trigonal InAl₂AsSb₂ (P3m1), using the InGa₂AsSb₂ cell parameters
functional: evGW0@r2SCAN
calculated E_g: 0.67 eV

CoAl4 (Cmmm)
functional: r2SCAN
density ρ: 3.71 g cm⁻³
E_compound − E_competing phases: 72 meV/atom
energy of cohesion: 4.05 eV atom⁻¹
total DOS at the Fermi energy: 0.20 per eV per atom

monoclinic ZrO2 (P21/c), Cl on O's site next to Nb on Zr's site
functional: HSE06
(0/-) charge transition level above the VBM: 5.00 eV
(0/-) charge transition level below the CBM: 0.21 eV
(-/2-) charge transition level above the VBM: 5.08 eV
(-/2-) charge transition level below the CBM: 0.13 eV

monoclinic Mg₂RuZn₆ (C2/m)
functional: r2SCAN
ħω_p (intraband, unscreened): 3.79 eV
smallest principal value of unscreened ħω_p: 3.24 eV
lowest volume plasmon energy E_p: 13.13 eV
−ε′/ε″ (633 nm): 0.19
solar absorptance α_s (opaque): 36 %
light transmittance τ_v of a 10 nm layer: 19 %

tetragonal AgGa₂AsSe₂ (I-4m2)
functional: r2SCAN
calculated E_g: 0.35 eV

Sr7Ru6O21 (R3)
functional: r2SCAN
average QTAIM charge of Sr: 1.64 e
average QTAIM charge of Ru: 2.00 e
average QTAIM charge of O: -1.12 e

Sc4CuS2 (Cmcm)
functional: r2SCAN
formation energy: -1.29 eV atom⁻¹

monoclinic Rb₂AgAu₃I₈ (C2/c)
functional: r2SCAN+rVV10 shifted to the HSE06 gap
refractive index in the long-wavelength limit: 2.70
high-frequency dielectric constant: 7.29
index of refraction n for 589 nm light: 2.07
Δn(λ → ∞): 0.482
double refraction for 589 nm light: 0.442
absorption threshold for vertical transitions at α = 1 μm⁻¹: 1.15 eV

CsPrCdSe3 (Cmcm), -1% biaxial strain in the (001) plane
functional: PBEsol
longest Se–neighbour distance in the first coordination sphere: 2.979 Å
strain perpendicular to the (001) plane: 0.319 %

trigonal Li₁₄P₂O₃N₆ (P-3)
functional: r2SCAN
average QTAIM charge of Li: 0.87 e
average QTAIM charge of P: 3.49 e
average QTAIM charge of O: -1.70 e
average QTAIM charge of N: -2.34 e

tetragonal HfCoGa₂ (I4mm)
functional: r2SCAN
CIE 1976 lightness: 76
redness (a*): 1
color parameter b*: -1
CIE 1976 a,b chroma: 1

(01-12) trigonal V₂Mo surface (P-3m1)
functional: r2SCAN
surface formation energy: 3.03 J m-2

rhombohedral sodium bismuth disulfide (R-3m)
functional: HSE06
calculated E_g (direct): 2.22 eV
lab value: NaBiS2 (alloy, Fm-3m): band gap 1.4 eV (nanostructure, optical absorption)

tetragonal Y₂HfP₃ (I4/mmm)
functional: r2SCAN
imaginary part of the dielectric constant due to interband transitions at 0.5 eV: 4.6
imaginary part of the dielectric constant due to interband transitions at 0.75 eV: 3.1
imaginary part of the dielectric constant due to interband transitions at 1 eV: 2.4
imaginary part of the dielectric constant due to interband transitions at 1.25 eV: 4.6
imaginary part of the dielectric constant due to interband transitions at 1.5 eV: 6.1
imaginary part of the dielectric constant due to interband transitions at 2 eV: 7.4

amorphous Se₀.₇₉Ge₀.₁₁Te₀.₁
functional: r2SCAN
remark: a learned potential made the glass
low-frequency dielectric constant: 10.8

tetragonal Cs₅AsP₄S₁₂ (P4₂/m)
functional: r2SCAN+rVV10
Pugh's ratio B/G: 1.71
longitudinal sound velocity: 2.80 km s⁻¹
S-wave velocity V_S: 1.61 km s⁻¹
average sound speed v_avg: 1.78 km s⁻¹
Debye temperature: 172 K
theoretical minimum κ_L: 0.35 W/m-K

diamond (carbon), N(C) defect
functional: r2SCAN with HSE06 band edges
zero-phonon transition energy for hole capture by the q = 0 defect: 3.38 eV
reorganisation energy λ for hole capture by a centre of charge 0: 1.14 eV
mean energy of the phonons coupled to hole capture by a centre of charge 0: 75 meV
lower bound on the HR factor for hole capture at charge 0: 15.2
classical barrier ΔE_b for non-radiative hole capture in the 0 charge state: 1.11 eV
PL peak position for radiative hole capture by the 0 charge state: 2.24 eV

orthorhombic SrNb₂O₄ (Pbcm), v(O) defect, 4d site at (0.49, 0.65, 0.25)
functional: r2SCAN with HSE06 band edges
zero-phonon transition energy for hole capture by the q = -1 defect: 1.37 eV
reorganisation energy λ for hole capture by a centre of charge -1: 0.28 eV
mean energy of the phonons coupled to hole capture by a centre of charge -1: 47 meV
lower bound on the HR factor for hole capture at charge -1: 5.9
classical barrier ΔE_b for non-radiative hole capture in the -1 charge state: 1.08 eV
PL peak position for radiative hole capture by the -1 charge state: 1.09 eV

MgInSc2Ni (Cmcm)
functional: BLYP
formation energy: -0.37 eV atom⁻¹

monoclinic TlAg₂RhF₈ (P2/m)
functional: r2SCAN
effective mass of electrons at an angle of 5° to [101]: 0.60 m_e
effective mass of electrons in the [10−1] direction: 1.2 m_e
b-axis electron effective mass: 1.4 m_e

LaPtAuSn2 (P21/m), (111) surface
functional: r2SCAN
remark: perhaps lowered by a distortion
surface formation energy: 1.00 J m-2

rhombohedral IrNb₃(PO₄)₆ (R3)
functional: r2SCAN
maximum thickness-shear electromechanical coupling coefficient k²: 0.5 %
maximum effective transverse piezoelectric stress constant of a clamped thin film: 0.17 C m⁻²
largest piezoelectric energy harvesting (PEH) figure of merit: 0.29 GPa

tetragonal Pd₃Zn₂ (P4/mmm)
functional: r2SCAN
mean Pd Bader volume: 16.2 Å^3
mean Zn Bader volume: 11.0 Å^3

cubic MgMo₅Te₈ (F-43m)
functional: r2SCAN
calculated minimum direct band gap: 0.305 eV

monoclinic C₁₀H₁₆Br₆In₂P₂ (Pm)
functional: r2SCAN+rVV10
rate of change of the band gap with pressure: -134 meV/GPa
calculated dE_g/d ln V: 1.24 eV
calculated direct-gap volume deformation potential a_V: 1.62 eV
incompressibility K: 9.2 GPa

LiCuCO3 (P21/c), F on O's site, site 4e at 0.15 0.24 0.45, in the growth that favours it most
functional: r2SCAN with HSE06 band edges
defect formation enthalpy with the Fermi energy at midgap: 1.88 eV

rhombohedral Y₈CAs₃Se₄ (R-3m)
functional: r2SCAN
CIE 1976 lightness: 59
redness (a*): -8
color parameter b*: -2
CIE 1976 a,b chroma: 9

(110) orthorhombic strontium cerium oxide surface
functional: r2SCAN
surface formation energy: 0.95 J m-2

monoclinic TlMn₂Se₄ (P2/m)
functional: r2SCAN
total magnetic moment per atom: 1.00 Bohr magnetons per atom

orthorhombic FeCo₆Al₅ (Cmmm)
functional: r2SCAN
Fe 3d orbital occupancy per atom: 6.6
centroid of the occupied Fe 3d PDOS (E_F = 0): -3.35 eV
Co 3d orbital occupancy per atom: 8.0
centroid of the occupied Co 3d PDOS (E_F = 0): -1.94 eV
Al 3p orbital occupancy per atom: 2.4
centroid of the occupied Al 3p PDOS (E_F = 0): -4.21 eV

C16H11MnMoO9S2 (P-1)
functional: r2SCAN+rVV10
formation energy: -0.42 eV atom⁻¹

cubic YRuZn₄ (F-43m)
functional: PET-OMAD-S (machine-learned potential)
V/N: 15.0 Å³ per atom